r2SCAN0 run on Li(H2SeO3)(HSeO3) (Pc) finished: lattice constant a = 5.419 Å, lattice constant b = 7.925 Å, lattice constant c = 7.089 Å, cell angle β = 122.97 degrees
rVV10 run on Tl₄CdI₆ (P4/mnc) finished: lattice constant a = 9.263 Å, lattice constant c = 9.715 Å; vs experiment: a = 9.222, c = 9.603 Å (diffraction)
HSE run on BaLa2PdO5 (P4/mbm) finished: lattice constant a = 6.869 Å, lattice constant c = 5.923 Å
vdW-DF3-opt2 run on alpha-CsCl (Pm-3m) finished: lattice constant a = 4.075 Å; vs experiment: a = 4.12 Å (CsCl type, from d-spacing of (100), powder X-ray diffraction)
r²SCAN run on delafossite PdCoO₂, O-site As, site fraction 1/14 finished: lattice constant a = 2.862 Å, lattice constant c = 18.16 Å, mean distance from the doped site to its 4 nearest neighbours = 2.155 Å, change in volume per atom = 4.957 %
r²SCAN run on Ag3AsS4 (I-42m), P substituting for As, 1 in 5 finished: lattice constant a = 5.714 Å, lattice constant c = 11.04 Å, mean distance from the doped site to its 4 nearest neighbours = 2.067 Å, change in volume per atom = -0.929 %
GGA-PBEsol run on Fe6CoPt (Pmmm) finished: lattice constant a = 2.858 Å, lattice constant b = 4.084 Å, lattice constant c = 8.104 Å
GGA-PBEsol run on Cu₂GeSe₃ (Fdd2), external pressure of 2 GPa finished: lattice constant a = 7.772 Å, lattice constant b = 23.34 Å, lattice constant c = 10.97 Å, density = 5.830 g/cm³, mean distance to the nearest neighbour = 2.358 Å, shortest distance from Se to its first shell of neighbours = 2.344 Å; vs experiment: Cu2GeSe3 (Imm2) at ambient pressure: density 5.57 g/cm³